DFT results

## ThSi2-type barium digermanide (space group I4₁/amd)
LDA results
energy of formation: -0.6 eV/atom

## ordered Ag₂AuTa₀.₅Nb₀.₅Se₂S₂ (space group Pmm2)
PBEsol results
longitudinal speed of sound in a polycrystal: 2.922 km/s
transverse speed of sound in a polycrystal: 1.590 km/s
elastic Debye temperature: 176.6 K

## zircon-type hafnium silicate, nitrogen substituting for oxygen paired with aluminum substituting for silicon
HSE06 results
remark: the host may rearrange around Al_Si–N_O(+2)
binding energy (positive if they attract) (Al_Si(0) + N_O(+2) → Al_Si–N_O(+2)): 3.28 eV

## RuYKH₆ (space group F4̄3m)
N12 results
shear modulus (Hill average): 33.85 GPa
Young's modulus (Hill average): 86.37 GPa
elastic constant C11: 127.5 GPa
elastic constant C12: 32.63 GPa
elastic constant C44: 26.93 GPa

## ZnPtPd (space group Cmmm)
r²SCAN results
bulk modulus: 194 GPa

## SnB₂O₃F₂ (space group P31m)
r2SCAN+rVV10 results
energy above hull: 0.0 meV/atom
cohesive energy: 5.87 eV/atom
density: 4.60 g/cm³
formation energy with spin-orbit coupling: -2.563 eV/atom

## BaGeP₂ (space group I4̄2d)
MACE-MPA-0 (machine-learned potential) results
volume: 27 Å³/atom

## MgCuZn (space group Imma)
r²SCAN results
electron-phonon coupling constant λ: 0.202
electrons' mean free path at 300 K: 25.88 nm

## Zr6InSb2 (space group P-62m)
r²SCAN results
electrons per atom (filled shells, Zr 4d): 3.1
band centre from the Fermi level (filled shells, Zr 4d): -1.56 eV
electrons per atom (filled shells, In 5s): 1.1
band centre from the Fermi level (filled shells, In 5s): -6.20 eV
electrons per atom (filled shells, In 5p): 2.5
band centre from the Fermi level (filled shells, In 5p): -2.01 eV

## HfZrC (space group C2/m), (101) surface
r²SCAN results
surface energy: 1.9 J/m2

## Ni₃La (space group R3̄m)
r²SCAN results
interband ε2 (3 eV): 16
interband ε2 (5 eV): 8.7

## LaCuSb2 (space group P4/nmm)
r2SCAN+rVV10 results
unscreened plasma energy of free electrons: 4.68 eV
least unscreened plasma energy over polarisations: 1.46 eV
lowest plasmon: 14.49 eV
sunlight absorbed by an opaque piece: 48 %
daylight through a 10 nm film: 27 %
width of hyperbolic range: 0.42 eV

## In3Ga2Sn2 (space group C2/m), (100) surface, 10.2 Å film
MS0 results
remark: doubtful: it includes the strain energy of another functional's geometry
surface energy: 0.5 J/m2

## uranium tetraboride (space group P4/mbm)
r²SCAN results
volume: 10 Å³/atom
experiment: volume 9.96 Å³/atom (diffraction)

## KVO2(IO3)2·H2O (space group P212121)
r2SCAN shifted to the HSE06 gap results
refractive index at long wavelengths: 1.91
electronic permittivity: 3.65
refractive index at 589 nm: 1.96
birefringence at long wavelengths: 0.087
birefringence at 589 nm: 0.092
Abbe number: 26

## lead diselenide (space group I4/mcm), +0.75% equibiaxial strain in (001)
PBEsol results
calculated band gap: 0.0 eV